Calculated properties

crystal & space group & system & expt. & theory & remark & result \\
\hline
K3Y3ZrS8 & R-3m & - & - & r²SCAN+rVV10 & - & cell volume per atom 26.5 A^3/atom \\
BaYbCdSb$_2$ & Cmc2$_1$ & - & - & r²SCAN+rVV10 & - & G 25.5 GPa; modulus of elasticity in tension 63.4 GPa; Poisson's ratio ν 0.24; crystallographic density D$_x$ 6.87 g/cm^3; inverse volume compressibility 40.2 GPa; universal anisotropy factor A$_U$ 0.54 \\
NaCl-type praseodymium phosphide & - & - & density 5.72 g/cm³, bulk modulus 74 GPa (powder, high-pressure synchrotron X-ray diffraction) & r²SCAN+rVV10 & - & G 55.3 GPa; modulus of elasticity in tension 135 GPa; Poisson's ratio ν 0.23; crystallographic density D$_x$ 5.44 g/cm^3; inverse volume compressibility 82.2 GPa; universal anisotropy factor A$_U$ 0.66 \\
ordered CaS$_{0.75}$Se$_{0.25}$ & P4/mmm & pressurized to 1.5 GPa & - & r2SCAN & - & volumetric change -2.386 % \\
Sb8Se3S9 & P-1 & - & - & HSE06 & - & undoped electrical conductivity over relaxation time at 900 K 0.00040 ×10¹⁸ per Ω m s \\
2H-tungsten diselenide & - & Ni on the W site (Ni$_\text{W}$) & - & HSE06 & further charges may be stable & ZPL position for electron capture by a center of charge 0 0.88 eV; Franck–Condon relaxation energy on electron trapping by the 0 charge state 0.06 eV; PL peak position for radiative electron capture by the 0 charge state 0.81 eV; FWHM at 300 K of the luminescence from electron capture by a centre of charge 0 0.14 eV \\
Ru$_2$FeAl & Fm-3m & ferromagnetic alignment & - & WC & - & maximum local spin moment 2.649 μ_B \\
R-3 BiI3(0001) on R-3m SnSb2Te4(0001) & - & - & - & r²SCAN+rVV10 with HSE06 band edges & - & band offset VBM(BiI$_3$) − VBM(SnSb$_2$Te$_4$) -1.93 eV; band offset CBM(BiI$_3$) − CBM(SnSb$_2$Te$_4$) -0.151 eV \\
baddeleyite-type hafnia & - & pair made of Lu on the Hf site and Sr on the Hf site (Lu$_\text{Hf}$–Sr$_\text{Hf}$) & - & HSE06 & the host may rearrange around Lu_Hf–Sr_Hf(-1); the host may rearrange around Sr_Hf(0) & pairing energy for Lu$_\text{Hf}$ (q = -1) + Sr$_\text{Hf}$ (q = 0) → (Lu$_\text{Hf}$-Sr$_\text{Hf}$) (q = -1) (positive if bound) 0.57 eV \\
C$_2$H$_{14}$CuF$_8$N$_2$O$_4$V$_2$ & P-1 & - & - & r²SCAN+U+rVV10 & - & isochoric specific heat capacity (298 K) 0.937 kJ/(kg K) \\
MnAl(001) on a cubic CdS(100) substrate & - & - & - & r²SCAN+rVV10 with HSE06 band edges & this method failed a lab check: a barrier's change between two metals on one substrate & barrier height Φ$_{Bn}$ 0.70 eV; barrier height Φ$_{Bp}$ 1.41 eV \\
HfPd$_2$In & P4/mmm & Pb on the In site (Pb$_\text{In}$), +1.6% biaxial strain in the (001) plane (indexed on the ordered cell), 1 in 8 & - & HISS & - & D(E) averaged from about 0.4 eV below to about 0.4 eV above E$_F$ 0.343 states/eV per atom \\
CrPTeS$_3$ & C2/m & calculated at 600 K & - & r²SCAN+rVV10 & - & median group velocity v$_g$ of the heat carriers in the direction of maximum thermal conductivity 2.3 km/s; median lifetime of the phonons responsible for heat conduction along the easiest heat-flow direction 14 ps \\
MgCuAl & P-62m & - & - & PBEsol & - & min. optical phonon freq. at Γ (imag. as negative) 118.1 cm^-1; phonon contribution to the basal-plane electrical resistivity at 300 K 9.796 μΩ·cm; ρ$_c$ (phonon-limited, 300 K) 7.772 μΩ·cm; λ 0.375; 300 K electron mean free path 11.76 nm \\
Pd8Bi2Sb & Immm & - & - & r2SCAN & - & imaginary dielectric function ε$_2$ (interband only) at 0.5 eV 84; imaginary dielectric function ε$_2$ (interband only) at 0.75 eV 51; imaginary dielectric function ε$_2$ (interband only) at 1 eV 31; imaginary dielectric function ε$_2$ (interband only) at 1.25 eV 27; imaginary dielectric function ε$_2$ (interband only) at 1.5 eV 24; imaginary dielectric function ε$_2$ (interband only) at 2 eV 17 \\
Ga$_2$SnI$_6$ & R3 & - & - & HSE06 & - & calculated smallest direct gap 2.63 eV; bandgap calculated with spin–orbit coupling (SOC) 2.40 eV; calculated spin-orbit-corrected direct band-gap energy 2.49 eV \\